BeCo (CsCl type, Pm-3m, Z = 1) | lab-measured | volume of the unit cell 17.7 Å³, or 8.85 Å³ per atom
RbF (NaCl structure, Fm-3m, Z = 4, x-ray diffraction) | lab-measured | volume of the unit cell 178.5 Å³, or 22.31 Å³ per atom
Mn3IrN (Pm-3m, Z = 1, diffraction) | lab-measured | volume of the unit cell 59.91 Å³, or 11.98 Å³ per atom
HgTe (zincblende, F-43m, 8 atoms per cell, 300 K) | lab-measured | volume of the unit cell 269.8 Å³, or 33.73 Å³ per atom
Au5Cd8 (I-43m, 52 atoms per cell) | lab-measured | volume of the unit cell 1009 Å³, or 19.40 Å³ per atom
MgSc (CsCl type, Pm-3m, 2 atoms per cell, stoichiometric composition) | lab-measured | volume of the unit cell 46.54 Å³, or 23.27 Å³ per atom
CsNiCl3 (BaNiO3 type, P63/mmc, Z = 2) | lab-measured | volume of the unit cell 264.5 Å³, or 26.45 Å³ per atom
Na3LuSi2O7 (P63/m, 78 atoms per cell, diffraction) | lab-measured | volume of the unit cell 1046 Å³, or 13.41 Å³ per atom
Tb2MgPd2 (P4/mbm, Z = 2, diffraction) | lab-measured | volume of the unit cell 221.3 Å³, or 22.13 Å³ per atom
U (γ, bcc, Im-3m, 2 atoms per cell, 1078 K) | lab-measured | volume of the unit cell 44.14 Å³, or 22.07 Å³ per atom
K2Mg2(SO4)3 (langbeinite, P213, Z = 4) | lab-measured | volume of the unit cell 976.5 Å³, or 12.85 Å³ per atom
Cs2ZnGe3Te8 (P212121, Z = 4, 293 K, diffraction) | lab-measured | volume of the unit cell 2008 Å³, or 35.86 Å³ per atom
Na3AgS2 (Ibam, 24 atoms per cell, diffraction) | lab-measured | volume of the unit cell 553.5 Å³, or 23.06 Å³ per atom
Ba5Gd8Mn4O21 (I4/m, Z = 2, diffraction) | lab-measured | volume of the unit cell 1136 Å³, or 14.94 Å³ per atom
SnO2 (P42/mnm, Z = 2, diffraction) | lab-measured | volume of the unit cell 71.53 Å³, or 11.92 Å³ per atom
Fe3O4 (spinel, Fd-3m, Z = 8, synthetic) | lab-measured | volume of the unit cell 590.8 Å³, or 10.55 Å³ per atom
Cs2(AuCl2)(AuCl4) (tetragonal distorted perovskite, I4/mmm, 20 atoms per cell, powder X-ray diffraction) | lab-measured | volume of the unit cell 611.2 Å³, or 30.56 Å³ per atom
HgCl2 (Pnma, 12 atoms per cell) | lab-measured | volume of the unit cell 331.4 Å³, or 27.61 Å³ per atom
Ce(CO3)F (bastnaesite, P-62c, 36 atoms per cell) | lab-measured | volume of the unit cell 427 Å³, or 11.86 Å³ per atom
ZnKP3O9 (benitoite type, P-6c2, Z = 2) | lab-measured | volume of the unit cell 368.2 Å³, or 13.15 Å³ per atom
Ga3Bi5Cl12 (R3c, hexagonal axes, 120 atoms per cell, diffraction) | lab-measured | volume of the unit cell 3623 Å³, or 30.19 Å³ per atom
EuOI (PbFCl type, P4/nmm, 6 atoms per cell) | lab-measured | volume of the unit cell 146.5 Å³, or 24.41 Å³ per atom
Cu3SiMg2 (C14, P63/mmc, Z = 2) | lab-measured | volume of the unit cell 170.7 Å³, or 14.23 Å³ per atom
Ba (bcc, Im-3m, 2 atoms per cell, not marked as room temperature, probably low temperature) | lab-measured | volume of the unit cell 125 Å³, or 62.50 Å³ per atom